DFT results

At the r2SCAN+U+rVV10 level, Cs2CoAuI6 (Fmmm) shows a field gradient Vzz (Cs) of 0.22 ×10²¹ V/m², a quadrupole coupling size (Cs) of 0.018 MHz, a highest NQR line (Cs) of 0.004 MHz, a field gradient Vzz (Co) of -6.09 ×10²¹ V/m² and a field gradient's asymmetry (Co) of 0.55.
According to r2SCAN meta-GGA, HoTiSi (P4/nmm) (remark: 4f moments left out) has a magnetic moment of 0.16 μB per atom.
According to r2SCAN+SOC, β-KBiSe<sub>2</sub> (remark: The undoped crystal's own electrons and holes change the coefficient by 10 μV/K or more up to 10¹⁹ per cm³ at 900 K, and the second set's often at heavier doping and lower temperature too. Those values, of which some even have their sign reversed, hang on the gap, and on giving electrons and holes the same relaxation time. r2SCAN usually makes a gap too narrow. HSE06 gives these bands a gap of 1.17 eV) has a undoped Seebeck coefficient (a, 600 K) of -515 μV/K, a undoped Seebeck coefficient (a, 900 K) of -332 μV/K, a undoped Seebeck coefficient (c, 600 K) of -520 μV/K and a undoped Seebeck coefficient (c, 900 K) of -274 μV/K.
According to vdW-DF3-opt1, Na<sub>2</sub>LiInBr<sub>2</sub>Cl<sub>4</sub> (P1) has a theoretical smallest direct gap of 3.248 eV.
According to r2SCAN+SOC, holes in TlHPO<sub>3</sub> (P2<sub>1</sub>/c) has a Seebeck coefficient at 300 K (doping 1e+18 per cm³) of 624 μV/K, a Seebeck coefficient at 300 K (doping 1e+19 per cm³) of 426 μV/K, a Seebeck coefficient at 300 K (doping 1e+20 per cm³) of 232 μV/K and a Seebeck coefficient at 300 K (doping 1e+21 per cm³) of 71 μV/K.
According to DFT-LDA, a (010) slab of tin platinum oxide (SnPtO<sub>4</sub>) (Cmmm) (13.2 Å film) (remark: doubtful: it includes the strain energy of another functional's geometry) has a surface energy of 1.28 J/m².
According to r2SCAN+rVV10 with HSE06 band edges, a BiI<sub>3</sub>(01-12) [R-3]/CdSe(10-10) [P6<sub>3</sub>mc] stack has a valence offset (film less substrate) of -0.34 eV.
In the lab, Pb (Fm-3m) shows a C44 of 14.4 GPa (single crystal, 293 K, ultrasonic). At the BLYP level, face-centered cubic Pb shows an elastic constant C33 of 38.1 GPa, an elastic constant C44 of 11.2 GPa and an elastic constant C66 of 11.2 GPa.
According to r2SCAN meta-GGA, platinum tin antimonide (PtSnSb) (P2/m) has a shear modulus of 36 GPa and a Young's modulus of 96 GPa.
According to rigid-ion Morse (force field), Ca2Zr3O8 (C2/m) has a lowest optical phonon at the zone centre (negative if imaginary) of 137.1 cm⁻¹.
According to r2SCAN with HSE06 band edges, Si incorporated on the Sb sublattice (Si<sub>Sb</sub>) in kyawthuite (BiSbO<sub>4</sub>) has a zero phonon line (electron capture at charge 0) of 3.05 eV, a relaxation energy (electron capture at charge 0) of 1.12 eV, a mean phonon energy (electron capture at charge 0) of 54 meV, a lower bound on the Huang Rhys factor (electron capture at charge 0) of 20.9, a classical barrier to nonradiative capture (electron capture at charge 0) of 0.82 eV and an emission peak if radiative (electron capture at charge 0) of 1.93 eV.
According to r2SCAN meta-GGA, intermetallic HfCuZn<sub>2</sub> (Cmcm) has a resistivity times mean free path along worst axis of 22.5 ×10⁻¹⁶ Ω m².
At the WC level, copper gallium scandium telluride (Cu<sub>2</sub>GaScTe<sub>4</sub>) (I-4) (remark: doubtful) shows a hole mass (harmonic mean over directions) of 1.127 m_e.
Experimentally, MoTe2 (P63/mmc) has a smallest direct gap of 1.06 eV (roughly, as the A exciton's energy, at an unstated temperature, by spectroscopic ellipsometry, on exfoliated multilayer flakes). According to HSE06 hybrid DFT, 3R-MoTe2 (R3m) (at 1.5 GPa) has a theoretical smallest direct gap of 1.534 eV.
According to vdW-DF3-opt1, SrCaN4 (C2) has a volume of 13.7 Å³ per atom.
According to r2SCAN meta-GGA, titanium silicide (Ti<sub>13</sub>Si<sub>3</sub>) (Pmm2) has a density of 4.59 g/cm³.